Within rev-vdW-DF2, Pd₂PtTe₃Se₃ (space group R3) is found to have a volume of 22.3 Å³/atom.
Within r²SCAN, Zn₅CuPd₂Mg₂ (space group P4/mbm) is found to have a volume of 15.6 Å³/atom.
Within r²SCAN, La2MgCo9 (space group R3m) is found to have a volume of 15.0 Å³/atom.
nine-layer rhombohedral RuBaO₃ (-1.6% uniaxial strain along [0001]) was studied in r2SCAN+SOC, where its volume equals 13.6 Å³/atom. In the lab, unstrained RuBaO3 (R-3m) shows a volume of 13.78 Å³/atom (diffraction).
Within r²SCAN, C14 Be₂V is found to have a volume of 9.7 Å³/atom.
Al₃ZnBa (space group I4mm) was studied in r²SCAN, where its volume equals 22.7 Å³/atom.
Within r²SCAN, FeSe₂ (space group Pa3̄) is found to have a volume of 16.0 Å³/atom. When FeSe2 (Pnnm) is measured, the volume is 16.61 Å³/atom (diffraction).